Simulation summary

- lanthanum iridium nickel phosphide La2Ir3NiP4 in P-4m2, no. 115: DFT-PBEsol volume 16.4 Å³ per atom
- Tl2Cu3(SeO3)6 in P-1: DFT-r2SCAN volume 14.5 Å³ per atom [lab value: volume 14.19 Å³/atom (diffraction)]
- Li3ScNi2 in Cm: DFT-r2SCAN volume 16.9 Å³ per atom
- rock-salt ScN in Fm-3m: optB86b-vdW volume 11.3 Å³ per atom [lab value: volume 10.94 Å³/atom (diffraction)]